DFT results

* rhombohedral BiAu3I6 [R-3, #148]: r²SCAN+rVV10 ρ 7.04 g cm⁻³, ΔE vs. competing phases 43 meV/atom, E_coh per atom 2.45 eV atom⁻¹
* tetragonal Sr2GeP4 [I-42d, #122]: r²SCAN, averaged at 300 K ⟨m_h*⟩ 1.622 m₀
* tetragonal MgCdSn2P4 [I-4, #82]: r²SCAN net magnetization 0.00 μB/atom
* rutile-type SiO2: PBEsol Voigt–Reuss–Hill shear modulus 211.4 GPa, Hill-averaged Young's modulus 511.7 GPa, ν (Hill average) 0.210, longitudinal acoustic velocity (polycrystalline average) 11.67 km/s, shear sound speed (polycrystalline) 7.072 km/s; vs expt.: shear modulus = 220 GPa (stishovite), Young's modulus = 536.2 GPa (single crystal, Hill average of measured single-crystal constants), Poisson's ratio = 0.204 (ultrasonic sound velocities), longitudinal speed of sound = 11.7 km/s (stishovite, 298 K, isotropic average from elastic moduli), transverse speed of sound = 7.405 km/s (stishovite, single crystal, 298 K, Hill average from single-crystal constants, Brillouin scattering)
* Nb2W2CN [P4mm]: PET-MAD-S 1.6 (machine-learned potential) Voigt–Reuss–Hill shear modulus 137.1 GPa, Hill-averaged Young's modulus 351.1 GPa, c11 404.5 GPa, c12 201.1 GPa, c13 175.9 GPa, c33 483.9 GPa
* cubic Cu4I3Br [P-43m, #215]: HSE06 computed band-gap energy 2.50 eV
* PbNbS2 [P-6m2]: PBEsol formation energy from the elements -0.97 eV atom⁻¹
* tetragonal HgO: r²SCAN+rVV10, from the optical spectrum plasma frequency of the Drude term 2.65 eV
* orthorhombic Li7Rh [Pmna, #53], compare: mixture: RPBE RPBE equilibrium volume 16.70 Å³/atom, energy of formation E_f at the RPBE level -0.035 eV atom⁻¹
* monoclinic Bi2Se3 [C2/m, #12]: r²SCAN, of the electrons alone, at long wavelengths birefringence Δn 0.764, refractive index 3.808
* Li4Fe5(PO4)6 [P-1], species: O2: r²SCAN+U reaction energy for O2 evolution 3.89 eV per molecule, mass of O2 liberated in step 1 per unit mass of starting material 3.6 %
* InAlI4 [I-4], (100) surface, atoms: as cut: HSE06, with the vacuum from r²SCAN+rVV10 surface ionisation potential at the HSE06 level 6.81 eV, surface electron affinity (EA) from the HSE06 hybrid functional 3.13 eV
* hcp Y [P6_3/mmc, #194]: PBEsol (remark: without LO-TO splitting) maximum zone-center phonon frequency (no LO-TO splitting) 153 cm-1
* triclinic AgTaCl7 [P-1, #2]: r²SCAN+rVV10 largest local moment 0.38 μB, μ_0M 0.00 T, ferromagnetic stabilization energy relative to the lowest competing magnetic order -2 meV per magnetic atom
* D022 TaAl3 [I4/mmm, #139], +2% uniaxial strain along [110]: rev-vdW-DF2 computed band-gap energy 0.00 eV; vs expt.: unstrained TaAl3 (I4/mmm): band gap = 0 eV (metallic, no gap)
* cubic Rb2Sn2O3 [Pm-3m, #221]: G0W0 with spin-orbit coupling computed band-gap energy 2.91 eV
* CaTi2N2Cl4 [C2/m]: HSE06 computed minimum direct energy gap 3.27 eV
* rhombohedral HfSiC2 [R3m, #160], on the lattice of TiSiC2: PBE (remark: doubtful) average electron effective mass 0.46 m₀
* trigonal LaMg2Ge2 [P-3m1, #164]: r²SCAN volume 25.1 Å³/atom
* rhombohedral GaAlN2 [R3m, #160], -0.5% uniaxial strain along [1-100]: PBE volume 11.2 Å³/atom
* rock-salt SrSe [Fm-3m, #225]: GW (G0W0 from PBE) computed minimum direct energy gap 4.115 eV; vs expt.: smallest direct gap = 4.47 eV (NaCl structure, 2 K, at X)
* TaWVRu [F-43m]: PBEsol electronic density of states near the Fermi level (within about 0.2 eV) 0.613 states/eV per atom, mean Fermi velocity ⟨v_F⟩ 3.037 10⁵ m/s, Voigt–Reuss–Hill shear modulus 109.3 GPa, Hill-averaged Young's modulus 289.3 GPa, c11 472.3 GPa, c12 173.6 GPa
* orthorhombic K2MnTe2 [Ibam, #72]: HSE06 computed minimum direct energy gap 3.33 eV
* K2HgSnTe4 [I-42m]: PET-OMAD, quasi-harmonic to first order (on a structure that the potential relaxed and DFT didn't) α_L (directional avg., 300 K, ML potential) 33.4 ppm/K, mean Grüneisen constant at 300 K using a machine-learned force field 1.50, axial thermal expansivity along a at T = 300 K using a machine-learned force field 32.2 ppm/K, coefficient of thermal expansion in the b direction at 300 K calculated with a machine learning interatomic potential 32.2 ppm/K, axial thermal expansivity (1/c)(dc/dT) at 300 K from an ML potential 35.8 ppm/K
* rhombohedral Ti2Be2InC2 [R-3m, #166]: r²SCAN ρ 5.22 g cm⁻³, DOS at the Fermi level 0.322 per eV per atom
* tetragonal Pt5PbGe [I4mm, #107]: r²SCAN volume 17.1 Å³/atom
* tetragonal Zn2SeCl2 [P-4m2, #115]: r²SCAN+rVV10 energy separation to the next band at the valence band maximum 0.00 eV, smallest splitting between the lowest and next conduction bands near the conduction band minimum 0.39 eV, closest approach in energy of the top valence band to the next lower band around the VBM 0.00 eV, absolute CBM offset between spin channels 0.00 eV, absolute VBM offset between spin channels 0.00 eV, average in-plane electron effective mass 0.21 m₀
* orthorhombic Y3AsTe2Cl2 [Immm, #71]: r²SCAN+rVV10 ρ 4.52 g cm⁻³, E_coh per atom 4.97 eV atom⁻¹
* 3R-AgInO2, -0.5% biaxial strain in the (0001) plane: PBEsol computed minimum direct energy gap 1.022 eV; vs expt.: unstrained AgInO2 (3-layer polytype, R-3m): smallest direct gap = 3.0 eV (powder, diffuse reflectance)
* monoclinic ZnAl6SiN8 [Pm, #6]: r²SCAN hole effective mass m_h* harmonically averaged over directions 1.230 m₀
* tetragonal Mg4Ni3O8 [I4/mmm, #139]: r²SCAN+U largest altermagnetic splitting between spin-up and spin-down bands 0.38 eV, mean altermagnetic band splitting 0.054 eV, energy gain of the most stable altermagnetic configuration over the lowest non-altermagnetic one 33.9 meV per magnetic atom
* orthorhombic LaInTe2 [Amm2, #38]: HSE06 computed band-gap energy 0.40 eV